Simulation summary

Compound; Symmetry; Theory; Result; lab value
cubic fluoroperovskite BeF3Rb; -; hybrid DFT (HSE06); calculated minimum direct band gap 9.56 eV; -
Cs2Ag3ZrF12; R-3m; DFT (r2SCAN); mean atomic volume 19.1 Å³/atom; -
AlCrTiV; #216; r2SCAN+rVV10; "density 4.92 g/cm3; cohesive energy per atom 4.66 eV per atom"; -
spinel CdIn2O4; -; r2SCAN+rVV10; magnetic moment 0.00 μB/atom; -
LiSrAlAs2; I-4m2; DFT (r2SCAN); "density 4.18 g/cm3; ΔE vs. competing phases 12 meV atom⁻¹; cohesive energy per atom 3.54 eV per atom"; -
F4FeLi; #14; r2SCAN+U; "density 3.53 g/cm3; ΔE vs. competing phases 1 meV atom⁻¹"; -
half-Heusler GePtTi; -; DFT-PBEsol; "cell length a 5.918 angstrom; density 10.11 g/cm3; average nearest-neighbor distance 2.563 angstrom; minimum first-shell coordination distance d_min of Ge 2.563 angstrom; maximum distance from Ge to its first-shell neighbors 2.563 angstrom"; a = 5.935 Å (powder, diffraction)
Sr4CoFeN4; Cm; DFT (r2SCAN); "density 4.79 g/cm3; ΔE vs. competing phases 43 meV atom⁻¹; cohesive energy per atom 4.26 eV per atom"; -